Simulation summary

With r2SCAN meta-GGA, we obtain for BaRuGa3 (Pm-3m) a bare intraband plasma frequency ħω_p of 2.90 eV, an energy of the lowest plasmon mode of 12.47 eV, an interband absorption edge of 0.50 eV, an αs (opaque sample) of 58 %, a visible light transmittance of a 10 nm film of 28 % and an average interband contribution to Im(ε) in the 800–2500 nm range of 7.4.
Calculations on Zr3Al3C (Fd-3m) with r2SCAN meta-GGA yield a mean atomic volume of 17.0 Å3/atom.
With r2SCAN meta-GGA, we obtain for LiNb3O8 (P21/c) a hole effective mass at 5° from the c* axis of 3.4 m0, an effective hole mass parallel to b of 4.2 m0 and a hole effective mass mh* at 5° from [100] of 13 m0.
Calculations on Na2CoCl4 (Pnma) with r2SCAN+U yield a maximum phonon frequency of 339 cm⁻¹, a highest LO phonon frequency at Γ of 339 cm⁻¹, a phonon band center of 155 cm⁻¹, a Debye temperature θD from the average phonon frequency of 298 K, a largest gap in the phonon spectrum of 50 cm⁻¹ and a zero-point energy correction of 28.9 meV/atom.
With HSE06 with spin–orbit coupling, we obtain for primitive-mixed CuAu Cu2ZnSnS4 a ratio of electrical conductivity to relaxation time at 600 K without doping of 0.00042 ×10¹⁸ per Ω m s and a ratio of electrical conductivity to relaxation time at 900 K without doping of 0.020 ×10¹⁸ per Ω m s.
With HSE06 hybrid DFT, we obtain for Ag on Cd's site in Ag2CdSiS4 (Pmn21) (remark: further charges may be stable) a (0/-1) acceptor level above the valence band of 0.18 eV and a (0/-1) acceptor level below the conduction band of 2.03 eV.
Calculations on Sc3Bi2Te (C2/m, #12) with r2SCAN+rVV10 (remark: metallic, and in good metals electrons carry most of the heat) yield a bulk/shear modulus ratio of 1.68, a speed of sound (longitudinal) of 4.08 km s⁻¹, a transverse speed of sound of 2.35 km s⁻¹, a mean sound velocity vm of 2.61 km s⁻¹, a Debye temperature (ΘD) of 261 K and a minimum lattice thermal conductivity κ_min of 0.55 W/m-K.
With r2SCAN meta-GGA, we obtain for Ca2Pt3Ga4Sn (P-4m2) a Sn 5s electron count per atom (filled states) of 1.2, an occupied Sn 5s band center relative to the Fermi level of -8.08 eV, a Sn 5p electron count per atom (filled states) of 2.8 and an occupied Sn 5p band center relative to the Fermi level of -4.00 eV.
Calculations on FeB (I41/amd, #141) (at 10 GPa) with PBEsol+SOC yield a net spin moment of 0.64 μB per atom. When FeB (Pnma) at ambient pressure is measured, the saturation moment per atom is 0.549 μB (powder, magnetometry).
Calculations on Pd2CuSn4 (R-3m, #166) with WC yield a mean density of states in a window of roughly ±0.2 eV centred on EF of 0.376 states/eV per atom.
Calculations on the N(O) defect in BaSnSi3O9 (P-6c2, #188) (site 6k at 0.42 0.28 0.25, in the growth that favours it most) with r2SCAN with HSE06 band edges (remark: further charges may be stable) yield a charge-state 0 formation energy (EF at the VB maximum) of 3.07 eV and a charge-state -1 formation energy (EF at the VB maximum) of 5.74 eV.
With a dielectric-dependent hybrid with spin–orbit coupling, we obtain for a NaTaO3/BiAlO3 heterostructure on BiAlO3(001) a valence band offset (NaTaO3 relative to BiAlO3) of -1.109 eV, a calculated band gap of NaTaO3 of 4.472 eV and a calculated band gap of BiAlO3 of 2.973 eV.
Calculations on Mg2ZrO4 (C2/m, #12) (at 300 K) with r2SCAN meta-GGA yield a lattice thermal conductivity κL in the a direction of 9.1 W/m-K, a b-axis lattice thermal conductivity of 17 W/m-K and a lattice thermal conductivity along the c axis of 13 W/m-K.
Calculations on CrMo2Se2S4 (R3m, #160) (at 300 K) with r2SCAN+rVV10 yield a wavenumber below which modes carry 50% of the heat in a polycrystal with 100 nm grains of 115 cm⁻¹ and a wavenumber below which modes carry 90% of the heat in a polycrystal with 100 nm grains of 174 cm⁻¹.
Calculations on K3GdBr3Cl3 (R3) with r2SCAN+rVV10 yield a bulk modulus of 16 GPa.
With PET-OMat-S (machine-learned potential), we obtain for Co2PdSi2 (P3m1) a stiffness matrix element C44 of 74.89 GPa and a ν (Hill average) of 0.425.
With r2SCAN+rVV10, we obtain for La6CoO12 (R-3) a site magnetic moment (max.) of 1.90 μ_B, a magnetization of 0.12 T and an energy by which FM order is favored over the best competing order of 4 meV per magnetic atom.
Calculations on SmPd2Al3 (P6/mmm, #191) with r2SCAN meta-GGA yield a real part ε1 of the complex permittivity for 633 nm light of -0.96 and an ε″(633 nm) of 11.
Calculations on AuCrS2 (R-3m, #166) with r2SCAN meta-GGA yield a T_MFA of 122 K, a paramagnetic Curie temperature θp of 86 K, a magnon band width of 36 meV and a maximum spin wave speed c_max of 3.4 km s⁻¹.
With r2SCAN+rVV10, we obtain for Ti(N3)Cl3 (P-1, #2) a calculated band-gap energy of 2.57 eV.
Calculations on the Y(La) defect in orthorhombic perovskite LaGaO3 (1 in 8) with r2SCAN+D3(BJ)-ATM (remark: doubtful: it includes the strain energy of another functional's geometry) yield a substitution energy of 0.17 eV.
Calculations on La2Th4O11 (Cm, #8) with HSE06 hybrid DFT yield a bulk modulus K at the HSE06 level of 162 GPa, a G_HSE06 of 75 GPa and a Young's modulus E from the HSE06 hybrid functional of 194 GPa.
Calculations on BaInAl (Pnma, #62) with r2SCAN meta-GGA yield a mean atomic volume of 29.9 Å3/atom.
Calculations on NaZn4Sb3 (P63/mmc, #194) with r2SCAN meta-GGA yield a mean atoms-in-molecules (AIM) charge on Na of 0.85 e, a mean atoms-in-molecules (AIM) charge on Zn of 0.35 e and a mean atoms-in-molecules (AIM) charge on Sb of -0.74 e.